Mn3As2 (space group Pn-3m)
functional: DFT-HSE06
calculated band gap: 1.5 eV

Al2N (space group I4_1/amd)
functional: DFT-PBE
density of states within about 0.2 eV of the Fermi level: 0.385 states/eV per atom

LiBH4 (space group I-4)
functional: DFT-r2SCAN
volume: 8 Å³ per atom

Li3AlF6 (space group C2)
functional: DFT-r2SCAN
static dielectric constant: 9

ThPd2Ga (space group Pnma)
functional: DFT-r2SCAN
density: 10.96 g/cm³
energy above competing phases: -2 meV/atom
cohesive energy: 5.12 eV/atom
states at Fermi level: 0.42 per eV per atom

low quartz (SiO2), +2% biaxial strain in the (0001) plane, other dimensions held
functional: DFT (LDA)
calculated smallest direct gap: 5.891 eV
experimental value: unstrained SiO2 (P42/mnm): optical gap = 8.75 eV (single crystal, 290 K, optical absorption threshold)

MgPd2In (space group Fm-3m)
functional: DFT-r2SCAN
magnetic moment: 0.0 μB per atom

Sr2NBr (space group R-3m)
functional: WC
volume: 24 Å³ per atom
experimental value: volume = 24.37 Å³/atom (diffraction)

H2O2 (space group P41212)
functional: DFT-HSE06
formation energy: -0.5 eV per atom

HfRh3 (space group Pm-3m)
functional: PET-OMAD-S (machine-learned potential)
shear modulus (Hill average): 108.7 GPa
Young's modulus (Hill average): 280.5 GPa
elastic constant C11: 315.9 GPa
elastic constant C12: 175.6 GPa
elastic constant C44: 145.8 GPa
Poisson's ratio (Hill average): 0.290

Rh2IrPt4Cu2 (space group Immm), wavelength: 633, thickness: 10
functional: DFT-PBEsol
least plasma energy over polarisations: 3.77 eV
reflectance at 633 nm: 76 %
plasmonic quality −ε1/ε2 at 633 nm: 0.79
lightness L*: 89
redness a*: 0.00
yellowness b*: 4

Li2CuPb (space group F-43m)
functional: DFT-PBEsol
volume: 16 Å³ per atom